Ge2 S1 Se1 (P4/mmm) / r2SCAN meta-GGA / theoretical VBM–CBM gap: 0.00 eV [measured: Ge2 S1 Se1 (alloy, Pnma): band gap 1.38 eV (polarised absorption and photoreflectance)]
Nb1 Ru4 Sb4 Ta3 (P-43m) / GGA-PBEsol / bulk modulus B_0: 193 GPa
C15 TaCo2 (Fd-3m) / r2SCAN meta-GGA / max. atomic moment: 1.52 μ_B / net magnetization: 0.95 T / absolute value of the spin polarization at E_F: 28 % / energy of the lowest non-ferromagnetic order relative to the ferromagnetic state: 35 meV per magnetic atom
pyrochroite H2MnO2 (P-3m1), two-dimensional crystal, 2 layers / rev-vdW-DF2 (remark: not the ground state) / cleavage energy: 0.48 J m⁻²
C4H5O2N3 (P1) / the Bethe-Salpeter equation (on r2SCAN's bands) / BSE binding energy of the lowest singlet exciton: 1.578 eV / first bright exciton energy above S_1: 0.000 meV / total oscillator strength of the first bright excitonic transition: 1.67 per nm³ / oscillator strength of the first bright exciton along its strongest polarization direction: 5.0 per nm³ / exciton energy difference E(S_1) − E(T_1): 1343.7 meV
Al2 As4 Ga4 P1 Sb1 (C2) / MACE-MPA-0 (machine-learned potential) / E_f: -0.37 eV atom⁻¹
Ge1 Sb2 Te4 (R3m), two-dimensional crystal, 1 layer / rev-vdW-DF2 / cleavage energy: 0.35 J m⁻²
Ge1 Si2 Sn1 (Pmm2), +0.75% biaxial strain in the (001) plane / GFN1-xTB (tight binding) / atomic volume: 24.8 Å^3/atom
(001) As1 Ti1 Zr1 surface (I4/mmm) / PET-MAD (on structures that it relaxed, not DFT) / H2 dissociation barrier starting from the gas-phase molecule, with energies and relaxed structures from a machine-learned interatomic potential: 0.05 eV / dissociation barrier of adsorbed H2 (MLIP, on MLIP-relaxed structures): 0.18 eV
Ge2 K1 O3 Rb1 (R-3m) / r2SCAN meta-GGA / calculated density: 3.80 g/cc / E_coh per atom: 4.13 eV atom⁻¹
Al1 Sb1 (F-43m), at 2 GPa / PET-OMAD-S (machine-learned potential) / longitudinal sound speed in the polycrystalline material: 4.786 km/s / polycrystalline transverse sound velocity: 2.610 km/s / Debye temperature from elastic constants: 285.1 K [measured: Al1 Sb1 (F-43m) at ambient pressure: longitudinal speed of sound 4.85 km/s (298 K), transverse speed of sound 2.84 km/s, Debye temperature 292 K (referred to 0 K)]
Ca1 Ga2 O4 (Fd-3m) / r2SCAN meta-GGA / E_f: -2.37 eV atom⁻¹
La4O4Se3 (Amm2) / r2SCAN+rVV10 / atomic volume: 20.9 Å^3/atom [measured: volume 21.02 Å³/atom (298 K, diffraction)]
N1 Ru1 V1 (P4/nmm) / PET-OMAD-S (machine-learned potential) / E_f: -0.72 eV atom⁻¹
Ga1 Pt3 (Cmcm) / r2SCAN meta-GGA / atomic volume: 15.1 Å^3/atom [measured: Ga1 Pt3 (P4/mbm): volume 14.76 Å³/atom (diffraction)]
AlBN2 (P3m1), -0.75% uniaxial strain along [1-100] / GGA-PBEsol / theoretical smallest valence-to-conduction band gap at the same k-point: 5.012 eV